{"formula": "BiHgN", "sg": "P-1", "case": "(010) face, a half layer of N termination above Bi2Hg", "xc": "r2SCAN+rVV10", "average surface formation energy [J/m²]": 0.080, "cleavage energy per unit area [meV Å⁻²]": 10.0, "tensile surface stress averaged over both faces and all in-plane directions [N/m]": 0.0}
{"formula": "B2 AuZn", "xc": "r2SCAN", "⟨q_Bader⟩(Au) [e]": -0.63, "⟨q_Bader⟩(Zn) [e]": 0.63}
{"formula": "C3H6N10O3", "sg": "P1", "xc": "r2SCAN+D3(BJ)", "length of lattice vector b [Å]": 6.901, "c-axis length [Å]": 7.800, "mass per unit volume [g cm⁻³]": 1.885, "average nearest-neighbor distance [Å]": 1.189, "shortest O–neighbor distance in the first coordination shell [Å]": 0.998, "experiment": "a = 3.994, b = 6.999, c = 7.979 Å (single crystal, 296 K, single-crystal XRD, on the paper's own axes)"}
{"formula": "Ca6PtO8", "sg": "Fm-3m", "xc": "r2SCAN", "max. phonon frequency [cm-1]": 582, "highest LO phonon frequency at Γ [cm-1]": 582, "average phonon frequency ⟨ω⟩ [cm-1]": 317, "θD (from mean phonon frequency) [K]": 608, "width of the largest phonon bandgap [cm-1]": 0, "zero-point energy [meV/atom]": 58.9}